{"compound": "Zn2GeAs4", "space_group": "Pnma, #62", "method": "HSE", "calculated minimum direct energy gap [eV]": 1.33}
{"compound": "ordered MgSe0.5S0.5", "space_group": "R-3m, #166", "system": "native sulfur interstitial (S_i), in the growth that favours it most", "method": "r2SCAN with HSE06 band edges", "remark": "further charges may be stable", "defect formation energy E^f for a mid-gap Fermi level [eV]": 2.17}
{"compound": "K2ThSnTe4", "space_group": "P2/m, #10", "method": "r2SCAN+rVV10", "band gap pressure coefficient [meV/GPa]": -113, "calculated derivative of the band gap with respect to ln V [eV]": 3.30, "calculated slope of the minimum direct gap vs. ln(V/V0) [eV]": 2.82, "bulk modulus of elasticity [GPa]": 29.1}
{"compound": "Ag3(AsF6)F2", "space_group": "C222, #21", "method": "r2SCAN+rVV10", "electron effective mass along b [mₑ]": 0.62, "c-axis electron effective mass [mₑ]": 0.77, "electron mass parallel to the a-axis [mₑ]": 0.81}
{"compound": "Fe4CoAl5", "space_group": "P4/m, #83", "method": "r²SCAN", "volume per atom [Å3/atom]": 12.3}
{"compound": "LaPt2Mg2", "space_group": "P4/mmm, #123", "method": "HISS", "electronic density of states near the Fermi level (within about 0.2 eV) [states/eV per atom]": 0.406}
{"compound": "Sr2LaTaO6", "space_group": "R-3, #148", "method": "GGA-PBEsol", "remark": "without LO-TO splitting", "maximum zone-center phonon frequency (no LO-TO splitting) [cm-1]": 767}
{"compound": "La2Au12Ga7", "space_group": "P-6, #174", "system": "neutral gallium-site vacancy (VGa), Ga-rich", "method": "r²SCAN", "E_f [eV]": 0.38}
{"compound": "BaGe3Se4", "space_group": "Pm", "method": "r2SCAN+rVV10", "K0 [GPa]": 33}
{"compound": "Lu2SCl4", "space_group": "Pnna, #52", "method": "r2SCAN+U ΔSCF, scaled to measurement", "estimated energy of the first Ce³⁺ 4f–5d absorption band [eV]": 3.37}
{"compound": "FeSi-type PtGa", "system": "(110) face, terminated by Ga over PtGa", "method": "r²SCAN", "surface relaxation Δz of the outer Ga atoms (relative to the slab center, outward positive) [Å]": -0.11}
{"compound": "Mn2Fe2OsF15", "space_group": "R-3c, #167", "method": "r2SCAN+U", "D_calc [g/cm³]": 4.32, "decomposition energy ΔEd (compound minus competing phases) [meV atom⁻¹]": 16}
{"compound": "Ag2PdBr4", "space_group": "Cmce, #64", "method": "r2SCAN+rVV10 shifted to the HSE06 gap", "RI at 589 nm (along a)": 2.68, "refractive index for 589 nm light polarised parallel to the b-axis": 2.93, "n (E ∥ c, λ = 589 nm)": 3.01}
{"compound": "Ca6Ni5O15", "space_group": "P21, #4", "method": "r2SCAN+U", "me* (21° from a*) [mₑ]": 8.6, "electron effective mass along b [mₑ]": 14, "electron effective mass me* at 21° from c [mₑ]": 16}
{"compound": "KMgPuCl6", "space_group": "P-31c, #163", "method": "r2SCAN+rVV10", "volume per atom [Å3/atom]": 29.1}
{"compound": "monoclinic CoGe (001)/orthorhombic BaSiN2 (010) stack", "method": "r2SCAN+rVV10", "shortest distance across the interface [Å]": 1.99, "interface dipole potential [eV]": 3.15}
{"compound": "AgGaTeSe", "space_group": "I212121, #24", "system": "(110) face, terminated by AgGaTe2 over Se, from the bulk band edges", "method": "HSE", "surface electron affinity (EA) [eV]": 4.37}
{"compound": "SrMgLaIn", "space_group": "P4mm, #99", "method": "GGA-PBEsol", "lowest optical-branch frequency at the BZ center (negative for an imaginary mode) [cm-1]": 78.12}
{"compound": "HfAu2Al", "space_group": "Fm-3m, #225", "system": "substitutional zinc on the gold site (ZnAu), 1 in 16", "method": "HSE", "electronic density of states near the Fermi level (within about 0.4 eV) [states/eV per atom]": 0.258}
{"compound": "BaMnGe2Cl8", "space_group": "P-1", "method": "HSE", "calculated minimum direct energy gap [eV]": 3.94}
{"compound": "CaBi2ZrS6", "space_group": "P2/c, #13", "method": "r²SCAN", "E_form [eV atom⁻¹]": -1.21}
{"compound": "ordered Sr0.5Ca0.5ZnCl4", "space_group": "I-4, #82", "method": "GGA-PBEsol", "lowest optical-branch frequency at the BZ center (negative for an imaginary mode) [cm-1]": 60.06, "average ε∞": 3.379, "n∞ (orientational average)": 1.838, "birefringence (ne − no)": -0.031}
{"compound": "Y2STeH2", "space_group": "P-3m1, #164", "method": "r²SCAN", "calculated band-gap energy [eV]": 1.89}
{"compound": "Cs5AuBr4", "space_group": "I4/mmm, #139", "system": "(100) face, 10.2 Å film", "method": "GGA-PBEsol", "calculated lowest direct bandgap [eV]": 2.871}
{"compound": "Hf4AuSi4", "space_group": "C2/m, #12", "method": "r²SCAN", "ε1 at 633 nm": 3.7, "ε″(633 nm)": 19}
{"compound": "HgCd2S3", "space_group": "Cc", "system": "holes", "method": "HSE06 + spin-orbit coupling", "Seebeck coefficient at 900 K and a carrier concentration of 1e+18 cm⁻³ [uV/K]": 722, "Seebeck coefficient at 900 K and a carrier concentration of 1e+19 cm⁻³ [uV/K]": 524, "Seebeck coefficient at 900 K and a carrier concentration of 1e+20 cm⁻³ [uV/K]": 328, "Seebeck coefficient at 900 K and a carrier concentration of 1e+21 cm⁻³ [uV/K]": 144}
{"compound": "TaIr5", "space_group": "Cmmm, #65", "method": "GGA-PBEsol", "E_form [eV atom⁻¹]": -0.41}
{"compound": "ordered Mg0.5Cd0.5Te0.75Se0.25", "space_group": "C2, #5", "method": "r2SCAN+rVV10 and r2SCAN", "elastic modulus c46 [GPa]": 0.0}
{"compound": "ScTiN2", "space_group": "R-3m, #166", "method": "r2SCAN+rVV10", "net spin moment [Bohr magnetons per atom]": 0.00}
{"compound": "Fe2O(BO3)", "space_group": "Pmc21", "experimental value": "Fe2O(BO3) (P21/c): volume = 9.83 Å³/atom (diffraction)", "method": "r2SCAN+U", "volume per atom [Å3/atom]": 9.9}
{"compound": "rhombohedral Ca2AsI (10-14)/orthorhombic AlO2H (100) stack", "method": "r2SCAN+rVV10", "W_sep [J/m2]": 0.76, "shortest distance across the interface [Å]": 2.32, "interface dipole potential [eV]": 0.57}
{"compound": "Sr3LaIr8", "space_group": "R3m, #160", "method": "r²SCAN", "d(log moment)/d(log volume)": 2.15, "bulk modulus of elasticity [GPa]": 167}